DFT results

## Al₅In₂P₇ in I4̄m2
DFT-PBEsol results
low-frequency dielectric constant: 11

## Mg2Si2P3Sb in C2
DFT-PBEsol results
remark: doubtful
low-frequency dielectric constant: 13

## ScLu₂Li₃S₆ in P3̄1m
DFT-PBEsol results
low-frequency dielectric constant: 20

## KAgCO₃ (silver potassium carbonate) in Pcca
DFT-PBEsol results
low-frequency dielectric constant: 7

## CdDyCsSe₃ in Cmcm
r2SCAN and r2SCAN+rVV10 results
low-frequency dielectric constant: 11

## TiCr₂La₂BaO₉ in Cmmm
r2SCAN+U and HSE06 results
low-frequency dielectric constant: 66

## BiNbO₄ (bismuth orthoniobate) in C2/c
r2SCAN+D3(BJ) results
low-frequency dielectric constant: 54
measured: BiNbO4 (Pnna): static permittivity = 42 (with 0.75 wt% of V₂O₅ added, by microwave dielectric measurement, on a polycrystal over 94% dense)

## Mn₃Zn₂O₈ in P6₃mc
r2SCAN+U and HSE06 results
low-frequency dielectric constant: 14